DFT results

With LAK, we obtain for cubic Hf (Im3̄m) an average volume per atom of 23.5 Å3/atom. As measured, Hf (P63/mmc) has a volume of 22.35 Å³/atom (diffraction).

With PET-OMat-S (machine-learned potential), we obtain for monoclinic NbP₂ (C2/m) (biaxially strained by +1% in the (001) plane, cell otherwise fixed) a lowest optical phonon frequency at Γ (imaginary shown as negative) of 153.5 1/cm.

With r2SCAN with HSE06 band edges, we obtain for interstitial F in Sr2NF (Fd-3m) (remark: further charges may be stable) a photoluminescence linewidth at 300 K for recombination of a conduction-band electron with the defect in charge state 0 of 0.45 eV.

Calculations on tetragonal Cu₂RuSc₃ (P4/mmm) with r²SCAN yield a closest Sc–Ru contact distance of 2.75 Å and a closest Sc–Cu contact distance of 2.80 Å.

With r²SCAN, we obtain for monoclinic ZnMg₂Sr₈ (C2/m) a ΔEf of -0.01 eV/atom.

Calculations on Ti_Nb in wolframite-type NbScO₄ with r2SCAN with HSE06 band edges (remark: further charges may be stable) yield a (+3/+1) transition level above the valence band of 0.80 eV and a (+3/+1) transition level below the conduction band of 4.33 eV.

Calculations on hexagonal AuCuBa₂As₂ (P6̄m2) with r2SCAN+rVV10 (remark: metallic, and in good metals electrons carry most of the heat) yield a B/G of 1.73, a speed of longitudinal sound waves of 3.82 km s⁻¹, a transverse acoustic velocity of 2.18 km s⁻¹, an average sound velocity of 2.42 km s⁻¹, a Debye temperature (ΘD) of 243 K and a κ_min of 0.52 W/m·K.

With r²SCAN, we obtain for the (101̄1) surface plane of hexagonal antiperovskite BiBa₃N (remark: may be polar) a surface formation energy of 0.51 J/m².

Calculations on triclinic VMg₂I₆ (P1̄) with r2SCAN+D3(BJ) yield a calculated max. energy gap near EF of 2.205 eV and a calculated occupied-unoccupied gap of 2.205 eV.

With r2SCAN+rVV10, we obtain for LiF(100) on a CsHgF₃(100) substrate an ideal work of separation (W_sep) of 0.405 J/m², a minimum distance across the interface d_min of 2.07 Å and an interfacial dipole shift of 0.287 eV.

With r2SCAN+rVV10, we obtain for Tl2AgI3 (R-3) a Vzz(Tl) of -5.09 ×10²¹ V/m² and an asymmetry parameter of the electric field gradient at Tl of 0.90.

Calculations on the (101̄) surface plane of monoclinic VNb₂C₂ (C2/c) with r²SCAN yield an electron work function of 3.87 eV.

Calculations on Li4SiO4 (Cmcm) with r2SCAN shifted to the HSE06 gap yield a refractive index at 589 nm for light polarized along a of 1.62, a nb(589 nm) of 1.59 and a refractive index nc at 589 nm of 1.60. Measurements on Li4SiO4 (P21/m) find a refractive index of 1.6 (single value listed).

Calculations on rhombohedral Ni₃Tl₂F₈ (R3̄m) with r2SCAN+U yield a ΔEf of -2.16 eV/atom.

Calculations on tetragonal Au₂Rh₂Ti₃ (I4/mmm) with r²SCAN yield a compression modulus of 166 GPa.

With r2SCAN shifted to the HSE06 gap, we obtain for orthorhombic CuCNH₂S₂ (P2₁2₁2₁) an energy at which direct absorption first reaches 1 per micrometre of 2.88 eV, a calculated blueshift of the absorption onset from the bandgap of 0.13 eV, an energy at which direct absorption first reaches 10 per micrometre of 3.04 eV, a direct-transition absorption coefficient α(589 nm) of 0.00 per μm and a theoretical maximum power conversion efficiency of a 0.5 μm thick solar cell from direct absorption of 5.8 %.